DFT results

Within r2SCAN shifted to the HSE06 gap, CaAlGeF [P4/nmm] is found to have a theoretical excess of the optical onset over the energy gap of 1.29 eV, a threshold energy for direct absorption of 10 per micrometer of 2.68 eV, a linear absorption coefficient (direct transitions, 589 nm) of 3.4 per μm and a photovoltaic efficiency limit of a 0.5 μm film from direct optical transitions of 1.3 %.
Nb3Ir2Pd [P4/mmm] was studied in r²SCAN, where its R(450 nm) equals 57 %, its R(550 nm) equals 59 %, its R(633 nm) equals 57 % and its R(650 nm) equals 57 %.
NaIO3 [Pnma] (at 300 K) was studied in r²SCAN, where its frequency ω at which the normalized cumulative κ_L of 100 nm grains reaches 50% equals 58 cm⁻¹ and its frequency ω at which the normalized cumulative κ_L of 100 nm grains reaches 90% equals 187 cm⁻¹.
Within r²SCAN, Na₃MnTi₂Se₆ [P-1] is found to have a m_e* of 1.80 m_e.
Zr2Ni2Ga [P4/mbm] was studied in r²SCAN, where its optical dielectric constant (real part, 633 nm) equals 4.1 and its imaginary dielectric function ε_2(633 nm) equals 20.
Within WC, Rb₃LaCl₆ [C2/m] is found to have a theoretical min. direct gap of 4.799 eV.
The (010) surface of HgTiMoO₆ [Pbcn] was studied in r²SCAN, where its surface ionization potential equals 6.48 eV.
Within r2SCAN+rVV10 shifted to the HSE06 gap, CsTlTiCl₆ [P312] is found to have a refractive index extrapolated to infinite wavelength of 1.88, an ε_inf of 3.53, a refractive index at a wavelength of 589 nm of 2.02, a birefringence Δn at long wavelengths of 0.126, a birefringence Δn at 589 nm of 0.228 and an Abbe number (ν_d) of 5.4.
Within r2SCAN+U, Ti23RuO48 [Cm] (remark: the magnetic order is undecided) is found to have a maximum local magnetic moment of 1.08 μ_B, a magnetic polarization J of 0.03 T and a min(E_non-FM) − E_FM of 0.0 meV per magnetic atom.
YRhAl₃ [Pnma] was studied in r²SCAN, where its 4d orbital population per Y atom (occupied states) equals 2.1, its centroid of the occupied Y 4d PDOS (E_F = 0) equals -2.11 eV, its 4d orbital population per Rh atom (occupied states) equals 8.5, its centroid of the occupied Rh 4d PDOS (E_F = 0) equals -3.25 eV, its 3p orbital population per Al atom (occupied states) equals 2.1 and its centroid of the occupied Al 3p PDOS (E_F = 0) equals -3.21 eV.
Within r²SCAN, CaCuAuSn₂ [P-1] is found to have a ΔH_f of -0.42 eV/atom.
Within r²SCAN, Ca2Zr7O16 [P-1] is found to have a density of 5.27 g/cm³ and an E_coh of 7.24 eV/atom.
VFePd₁₄ [P4/mmm] was studied in r²SCAN, where its V-site V_zz equals -1.06 ×10²¹ V/m², its V quadrupolar asymmetry parameter η_Q equals 0.00, its V quadrupolar coupling magnitude equals 1.33 MHz, its highest V NQR frequency equals 0.285 MHz, its Fe-site V_zz equals -2.09 ×10²¹ V/m² and its Fe quadrupolar asymmetry parameter η_Q equals 0.00.
CsN₃ [P4/mmm] was studied in GGA-PBEsol, where its theoretical min. direct gap equals 3.887 eV.
Within HSE06, 6H-SrMnO3 [P63/mmc] is found to have a theoretical band gap of 3.10 eV. Measurements on SrMnO3 (4H hexagonal perovskite, P63/mmc) find a band gap of 2.5 eV (film, UV-Vis transmission).
Ca₁₄Ac₇P₆NI₂₈ [P3] was studied in an estimate of Ce³⁺'s light (r2SCAN+U ΔSCF and a learned potential's force constants, scaled to measurement), where its estimated Ce³⁺ 5d–4f photoluminescence (PL) energy equals 1.91 eV.